Simulation summary

According to r²SCAN, orthorhombic Fe3O4F (Cmcm) has a B_0 of 129 GPa.
At the r²SCAN level, tetragonal Hf2Pt9Sb (hafnium platinum antimonide) (P4/mmm) shows an absorptive part of the interband relative permittivity at 3 eV of 26 and an absorptive part of the interband relative permittivity at 5 eV of 9.9.
At the r2SCAN+rVV10 level, Fm-3m Ag(111) on Fd-3m LiGa(111) shows a work of separation W_sep of 1.33 J m⁻², a shortest film–substrate distance of 2.42 Å and a work function difference (Ag minus LiGa) of 1.31 eV.
According to HSE, triclinic Na2Au2Ba2Te3Se (P1) has a calculated energy gap of 2.60 eV.
At the r2SCAN+U level, BaLaMn2O5 (P4/mmm) shows a visible light transmittance of a 10 nm film of 93 %, a width of the photon-energy range with hyperbolic dispersion of 1.06 eV and an average interband dielectric loss factor ε″ over the 800–2500 nm band of 0.10.
According to r2SCAN+rVV10, tetragonal K2YbMgAs2 (potassium ytterbium magnesium arsenide) (P-4m2) has an energy above the ground-state hull of 16 meV/atom, a cohesive energy (E_coh) of 2.94 eV atom⁻¹, a calculated density of 4.05 g cm⁻³ and a formation energy with SOC of -0.930 eV atom⁻¹.
At the r2SCAN+rVV10 level, orthorhombic Cs8Bi2Te (cesium bismuth telluride) (Immm) shows an average Bader volume of Cs of 42.8 Å3, an average Bader volume of Bi of 71.8 Å3 and an average Bader volume of Te of 66.4 Å3.
At the r²SCAN level, Pd2OF2 (I41/amd) shows a mean Bader charge on palladium atoms of 1.04 e, a mean Bader charge on oxygen atoms of -0.88 e and a mean Bader charge on fluorine atoms of -0.61 e.
According to r2SCAN+rVV10, La6Sb5S (C2/m) has a second-order elastic constant C46 of 19.7 GPa.
At the r²SCAN level, hexagonal MnAl2Si (manganese aluminum silicide) (P6_3/mmc) shows a net magnetic moment μ of 0.00 Bohr magnetons per atom.
At the r2SCAN+rVV10 level, HgGaAlTe4 (I-4) shows a density of states effective mass for electrons of 0.53 m0, an effective DOS N_c (T = 300 K) of 9.6e+18 cm^-3, a CB1–CB2 separation of 0.14 eV, an effective mass of a hole (m*_h) of 0.61 m0, a m_h* (DOS) of 1.3 m0 and a valence band effective density of states N_v at room temperature of 3.8e+19 cm^-3.
At the PBE+D3 level, CdCl2-type NiI2 shows a calculated smallest direct band-gap energy E_g,dir of 0.59 eV. As measured, NiI2 (P-3m1) has a band gap of 1.65 eV (film, 1 layer, 5 K, scanning tunnelling spectroscopy).
At the r2SCAN+rVV10 level, triclinic C20H20AsF6O4S8 (P-1) shows a number of electrons in occupied 2p states per C atom of 2.6, a centroid of the occupied C 2p PDOS (E_F = 0) of -6.86 eV, a number of electrons in occupied 1s states per H atom of 0.6, a centroid of the occupied H 1s PDOS (E_F = 0) of -6.86 eV, a number of electrons in occupied 4s states per As atom of 0.6 and a centroid of the occupied As 4s PDOS (E_F = 0) of -13.30 eV.
According to r²SCAN, hexagonal W2Co3P (tungsten cobalt phosphide) (P6_3/mmc) has an ε′(633 nm) of 2.9 and an imaginary part of the dielectric function at 633 nm of 24.
At the r²SCAN level, Ba3LaNb3O12 (R3m) shows an average Bader volume of Ba of 20.8 Å3, an average Bader volume of La of 19.6 Å3, an average Bader volume of Nb of 9.0 Å3 and an average Bader volume of O of 12.9 Å3.
According to r²SCAN, orthorhombic Nb2AuN (niobium gold nitride) (Cmcm) has a N(E_F) with SOC of 0.50 per eV per atom.